{"compound": "strontium orthogermanate (Sr2GeO4)", "space_group": "P2_1/m", "method": "vdW-DF3-opt1", "volume [Å3/atom]": 15.4}
{"compound": "Sc2TaRh5B2", "space_group": "P4/mbm", "method": "DFT (r2SCAN)", "volume [Å3/atom]": 13.7}
{"compound": "Sc2HfTl", "space_group": "P4/mmm", "method": "hybrid DFT (HSE06)", "volume [Å3/atom]": 23.3}
{"compound": "Ta4CoC2", "space_group": "Cmcm", "method": "DFT (r2SCAN)", "volume [Å3/atom]": 13.2}
{"compound": "CaEuH2Br2", "space_group": "P4mm", "method": "DFT (r2SCAN)", "volume [Å3/atom]": 20.4}
{"compound": "YAuNi", "space_group": "Imma", "method": "DFT-LDA", "volume [Å3/atom]": 16.9}
{"compound": "Ag2MgCdI6", "space_group": "R3", "method": "hybrid DFT (HSE06)", "volume [Å3/atom]": 38.1}
{"compound": "LaY2ZrO", "space_group": "P4/mmm", "method": "SCAN+rVV10", "volume [Å3/atom]": 23.4}
{"compound": "LaCuZnGa2", "space_group": "I-4m2", "method": "vdW-DF-cx", "volume [Å3/atom]": 18.7}
{"compound": "Y2Ga3", "space_group": "Fdd2", "method": "DFT (r2SCAN)", "volume [Å3/atom]": 21.4}
{"compound": "pyrite-type SiN2", "method": "DFT (PBEsol)", "volume [Å3/atom]": 7.3}
{"compound": "RbKCdO2", "space_group": "I4mm", "system": "+1.5% equibiaxial strain in (001)", "method": "hybrid DFT (HSE06)", "volume [Å3/atom]": 24.1}
{"compound": "Ca2PbSnTe4", "space_group": "R-3m", "method": "r2SCAN+rVV10", "volume [Å3/atom]": 32.8}
{"compound": "In2Al4As3P3", "space_group": "P3m1", "system": "-0.75% equibiaxial strain in (0001)", "method": "PET-OMAD-S (machine-learned potential)", "volume [Å3/atom]": 23.0}
{"compound": "barium disilicide (BaSi2)", "space_group": "P4_332", "system": "+1% equibiaxial strain in (111)", "method": "DFT (r2SCAN)", "volume [Å3/atom]": 25.9, "measured": "unstrained BaSi2 (P-3m1): volume = 25.20 Å³/atom (diffraction)"}
{"compound": "BaPd2Ga2", "space_group": "Fddd", "method": "DFT (PBEsol)", "volume [Å3/atom]": 21.9}
{"compound": "NaBO2", "space_group": "R-3c", "method": "DFT (r2SCAN)", "volume [Å3/atom]": 10.7, "measured": "volume = 11.08 Å³/atom (diffraction)"}
{"compound": "GaSe", "space_group": "F-43m", "method": "DFT (r2SCAN)", "volume [Å3/atom]": 28.4, "measured": "GaSe (P63/mmc): volume = 24.13 Å³/atom (diffraction)"}
{"compound": "V6C5", "space_group": "P3_112", "method": "DFT (PBEsol)", "volume [Å3/atom]": 9.5, "measured": "volume = 9.79 Å³/atom (diffraction)"}
{"compound": "TaAuZn2", "space_group": "Fm-3m", "method": "HSEsol+SOC", "volume [Å3/atom]": 15.2}
{"compound": "AgScTe2", "space_group": "I-42d", "method": "DFT (r2SCAN)", "volume [Å3/atom]": 34.1}
{"compound": "Cs2ZrI4Br2", "space_group": "C2/m", "method": "r2SCAN+rVV10", "volume [Å3/atom]": 40.4}
{"compound": "Ag7MgAu8F32", "space_group": "I422", "method": "PBE0", "volume [Å3/atom]": 15.2}
{"compound": "CsRbH2", "space_group": "P4/mmm", "method": "r2SCAN+rVV10", "volume [Å3/atom]": 29.0}
{"compound": "V2(HPO4)3(PO4)", "space_group": "P1", "method": "r2SCAN+U", "volume [Å3/atom]": 10.6}
{"compound": "Rb2PbTe2", "space_group": "Ibam", "system": "-0.75% equibiaxial strain in (001)", "method": "PET-OMat-S (machine-learned potential)", "volume [Å3/atom]": 48.2}
{"compound": "CdZnSe2", "space_group": "I-42d", "method": "DFT (PBEsol)", "volume [Å3/atom]": 25.0}
{"compound": "Ca4La4IrRu", "space_group": "I4/mmm", "system": "+1% equibiaxial strain in (001)", "method": "DFT (PBEsol)", "volume [Å3/atom]": 35.4}
{"compound": "BaSnGe", "space_group": "P3m1", "method": "DFT (r2SCAN)", "volume [Å3/atom]": 32.0}
{"compound": "Au2Ga2Se3S", "space_group": "Cm", "method": "DFT (r2SCAN)", "volume [Å3/atom]": 26.0}
{"compound": "cinnabar (HgS)", "space_group": "P3221", "system": "+3% biaxial strain in the (0001) plane", "method": "r2SCAN+D3(BJ)", "volume [Å3/atom]": 25.1, "measured": "unstrained HgS (P3221): volume = 23.55 Å³/atom (diffraction)"}
{"compound": "MgCu2Zn3", "space_group": "P6_3/mmc", "method": "DFT (r2SCAN)", "volume [Å3/atom]": 14.0}